{"formula": "lanthanum oxybromide", "sg": "I4/mmm, #139", "xc": "an estimate of Ce³⁺'s light (PBEsol ΔSCF and a learned potential's force constants)", "estimated Stokes shift of Ce³⁺ [eV]": 0.15, "estimated width of each of Ce³⁺'s two emission bands at 300 K [meV]": 156}
{"formula": "Ba₂BeN₂O₂Si (010) surface", "sg": "Cmc2₁, #36", "xc": "band alignment in G0W0 (on r2SCAN's bands)", "surface ionisation energy by G0W0 at the most stable face [eV]": 2.43, "surface electron affinity by G0W0 [eV]": -1.99}
{"formula": "anti-K2NiF4-type Ca₄OSb₂", "case": "native O interstitial, defect formation energy minimized over growth conditions", "xc": "r2SCAN+rVV10 with HSE06 band edges", "remark": "further charges may be stable", "formation energy with Fermi level in mid gap [eV]": 1.84}
{"formula": "AlSSbZn", "sg": "R3m, #160", "xc": "DFT-r2SCAN", "volume [Å³/atom]": 24.7}
{"formula": "CoPtNi", "sg": "P3m1", "xc": "DFT-PBEsol", "volume [Å³/atom]": 12.3}
{"formula": "Na₂O₄PRb", "sg": "Pna2₁, #33", "xc": "DFT-r2SCAN", "shear modulus [GPa]": 24, "Young's modulus [GPa]": 62}
{"formula": "orthorhombic gadolinium aluminate (001)/trigonal BaMg₂As₂(101̄1)", "xc": "r2SCAN+rVV10", "work of separation [J/m²]": 1.02, "shortest distance across [Å]": 1.98, "interface dipole [eV]": 0.07}
{"formula": "Ba2PdIr3O12", "sg": "R-3m", "xc": "DFT-HSE06", "calculated gap of one spin [eV]": 0.49}